First-principles data

Compound  Space group  System  Functional  Result  experiment
GaAlAs2  P3m1  -  GGA-PBEsol  lowest optical phonon at the zone centre (negative if imaginary) 59.87 cm⁻¹; mean lattice thermal conductivity at 300 K 32.48 W/(m K); lattice thermal conductivity across the c axis at 300 K 34.91 W/(m K); lattice thermal conductivity along the c axis at 300 K 27.62 W/(m K); mean lattice thermal conductivity at 300 K with a single isotope of each element 32.89 W/(m K)  Al0.5Ga0.5As (alloy, F-43m): thermal conductivity 11 W/(m K) (alloy)
TaNbSi  P3m1  -  GGA-PBEsol  lowest optical phonon at the zone centre (negative if imaginary) 137.4 cm⁻¹; resistivity from phonons at 300 K (in the basal plane) 20.70 μΩ cm; resistivity from phonons at 300 K (along c) 30.97 μΩ cm; electrons' mean free path at 300 K 5.949 nm  -
InAl2As3  I-4m2  -  GGA-PBEsol  lowest optical phonon at the zone centre (negative if imaginary) 60.53 cm⁻¹; mean lattice thermal conductivity at 300 K 18.56 W/(m K); lattice thermal conductivity across the c axis at 300 K 21.57 W/(m K); mean lattice thermal conductivity at 300 K with a single isotope of each element 18.59 W/(m K)  -
L10 MnGa  -  under 6 GPa pressure  r2SCAN meta-GGA  lowest optical phonon at the zone centre (negative if imaginary) 203.6 cm⁻¹  -
TiMoC  P3m1  -  PET-OMat-S (machine-learned potential)  lowest optical phonon at the zone centre (negative if imaginary) 191.6 cm⁻¹  -
GaB3N3As  Pmm2  -  GFN1-xTB (tight binding)  lowest optical phonon at the zone centre (negative if imaginary) -139.9 cm⁻¹  -
cubic SrF2  Fm-3m  -  DFT-LDA  lowest optical phonon at the zone centre (negative if imaginary) 239.3 cm⁻¹  -
ZrMoN2  P-3m1  -  PET-OMat-S (machine-learned potential)  lowest optical phonon at the zone centre (negative if imaginary) 144.3 cm⁻¹  -
rhombohedral GeSe  -  -  GGA-PBEsol  lowest optical phonon at the zone centre (negative if imaginary) 75.01 cm⁻¹; mean lattice thermal conductivity at 300 K 3.967 W/(m K); lattice thermal conductivity across the c axis at 300 K 4.247 W/(m K); lattice thermal conductivity along the c axis at 300 K 3.407 W/(m K); mean lattice thermal conductivity at 300 K with a single isotope of each element 4.092 W/(m K)  GeSe (Pnma): thermal conductivity 1.8 W/(m K) (polycrystal, 300 K), thermal conductivity 2.5 W/(m K) (300 K), thermal conductivity 1.57 W/(m K) (polycrystal, 94% dense, 300 K, laser flash)
rutile GeO2  P42/mnm  -1.2% biaxial strain in the (001) plane  GGA-PBE  lowest optical phonon at the zone centre (negative if imaginary) 164.4 cm⁻¹  -
hcp Ag  P63/mmc  +1% uniaxial strain along [1-100]  CHGNet 0.3.0 (machine-learned potential)  lowest optical phonon at the zone centre (negative if imaginary) 47.23 cm⁻¹  -
SiGe  P63mc  -  PET-OMAD-S (machine-learned potential)  lowest optical phonon at the zone centre (negative if imaginary) 50.46 cm⁻¹  -
NbMoS3Se  P3m1  -  GFN1-xTB (tight binding)  lowest optical phonon at the zone centre (negative if imaginary) 10.85 cm⁻¹  -
antifluorite Rb2S  Fm-3m  +1.2% biaxial strain in the (110) plane  GGA-PBEsol  lowest optical phonon at the zone centre (negative if imaginary) 80.23 cm⁻¹; mean lattice thermal conductivity at 300 K 2.295 W/(m K); mean lattice thermal conductivity at 300 K with a single isotope of each element 2.308 W/(m K)  -
hcp Hf  -  shear strain of +6.75% between the [1-100] and [11-20] directions  GGA-PBE  lowest optical phonon at the zone centre (negative if imaginary) 78.33 cm⁻¹  -
SrZn2P2  P-3m1  -  GGA-PBEsol  lowest optical phonon at the zone centre (negative if imaginary) 81.40 cm⁻¹; mean lattice thermal conductivity at 300 K 8.810 W/(m K); lattice thermal conductivity across the c axis at 300 K 10.27 W/(m K); lattice thermal conductivity along the c axis at 300 K 5.897 W/(m K); mean lattice thermal conductivity at 300 K with a single isotope of each element 9.332 W/(m K)  -
Hf2CuAl  P4/mmm  -  GGA-PBEsol  lowest optical phonon at the zone centre (negative if imaginary) 86.98 cm⁻¹; resistivity from phonons at 300 K (in the basal plane) 27.10 μΩ cm; resistivity from phonons at 300 K (along c) 47.68 μΩ cm; electron-phonon coupling constant λ 0.484; electrons' mean free path at 300 K 5.166 nm  -
B2NAs  P-6m2  -  DFT-LDA  lowest optical phonon at the zone centre (negative if imaginary) -308.4 cm⁻¹  -
TiTaAl2  I4/mmm  -  GGA-PBEsol  lowest optical phonon at the zone centre (negative if imaginary) 135.5 cm⁻¹; resistivity from phonons at 300 K (in the basal plane) 18.70 μΩ cm; resistivity from phonons at 300 K (along c) 18.91 μΩ cm; electron-phonon coupling constant λ 0.441; electrons' mean free path at 300 K 6.474 nm  -
WTaC  R3m  -  GGA-PBEsol  lowest optical phonon at the zone centre (negative if imaginary) 136.2 cm⁻¹; resistivity from phonons at 300 K (in the basal plane) 17.68 μΩ cm; resistivity from phonons at 300 K (along c) 20.15 μΩ cm; electron-phonon coupling constant λ 0.517; electrons' mean free path at 300 K 5.333 nm  -
2H-LiNbS2  P63/mmc  at 12 GPa  GGA-PBEsol  lowest optical phonon at the zone centre (negative if imaginary) 84.76 cm⁻¹; mean lattice thermal conductivity at 300 K 24.82 W/(m K); lattice thermal conductivity across the c axis at 300 K 29.95 W/(m K); lattice thermal conductivity along the c axis at 300 K 14.57 W/(m K); mean lattice thermal conductivity at 300 K with a single isotope of each element 25.57 W/(m K)  -
Ir3Cu  P-6m2  -  r2SCAN meta-GGA  lowest optical phonon at the zone centre (negative if imaginary) 75.41 cm⁻¹; resistivity from phonons at 300 K (in the basal plane) 13.99 μΩ cm; resistivity from phonons at 300 K (along c) 22.61 μΩ cm; electron-phonon coupling constant λ 0.531; electrons' mean free path at 300 K 3.853 nm  -
wurtzite BP  -  -  GGA-PBEsol  lowest optical phonon at the zone centre (negative if imaginary) 209.6 cm⁻¹; mean lattice thermal conductivity at 300 K 435.8 W/(m K); lattice thermal conductivity across the c axis at 300 K 465.7 W/(m K); lattice thermal conductivity along the c axis at 300 K 376.0 W/(m K); mean lattice thermal conductivity at 300 K with a single isotope of each element 475.7 W/(m K)  BP (F-43m): thermal conductivity 350 W/(m K) (300 K), thermal conductivity 490 W/(m K); BP (cubic, F-43m): thermal conductivity 500 W/(m K) (298 K)
RhCoCu4Al6  P2/m  -  SevenNet-l3i5 (machine-learned potential)  lowest optical phonon at the zone centre (negative if imaginary) -58.21 cm⁻¹  -
zinc blende GaP  F-43m  (111) biaxial strain, ε∥ = -3%, ε⊥ = 0  GGA-PBEsol  lowest optical phonon at the zone centre (negative if imaginary) 380.4 cm⁻¹; mean electronic relative permittivity 10.30; long-wavelength refractive index (mean over directions) 3.210; birefringence (extraordinary less ordinary index) 0.067  unstrained GaP (F-43m): electronic permittivity 9.08; unstrained GaP (sphalerite, F-43m): refractive index 3.37
Ge2Si  I41/amd  +3% isotropic strain within the (001) plane  GGA-PBEsol  lowest optical phonon at the zone centre (negative if imaginary) 82.35 cm⁻¹; mean lattice thermal conductivity at 300 K 45.64 W/(m K); lattice thermal conductivity across the c axis at 300 K 52.56 W/(m K); mean lattice thermal conductivity at 300 K with a single isotope of each element 54.48 W/(m K)  -
Y2ScInN4  R-3m  -  GGA-PBEsol  lowest optical phonon at the zone centre (negative if imaginary) 93.37 cm⁻¹; mean lattice thermal conductivity at 300 K 8.315 W/(m K); lattice thermal conductivity across the c axis at 300 K 9.593 W/(m K); lattice thermal conductivity along the c axis at 300 K 5.760 W/(m K); mean lattice thermal conductivity at 300 K with a single isotope of each element 8.319 W/(m K)  -
hcp Y  P63/mmc  +1.5% biaxial strain in the (0001) plane  GGA-PBE  lowest optical phonon at the zone centre (negative if imaginary) 93.23 cm⁻¹  -
NbTaMo2  Fm-3m  -  GGA-PBEsol  lowest optical phonon at the zone centre (negative if imaginary) 188.5 cm⁻¹; electron-phonon coupling constant λ 0.264; electrons' mean free path at 300 K 16.40 nm  -
In2AlP2As  P3m1  -  PBE+D4  lowest optical phonon at the zone centre (negative if imaginary) 43.74 cm⁻¹  -
rock-salt ScAs  Fm-3m  -1.2% biaxial strain in the (001) plane  MACE-MPA-0 (machine-learned potential)  lowest optical phonon at the zone centre (negative if imaginary) 216.4 cm⁻¹  -
CdHg3Se4  P-43m  -  DFT-LDA  lowest optical phonon at the zone centre (negative if imaginary) 17.96 cm⁻¹  -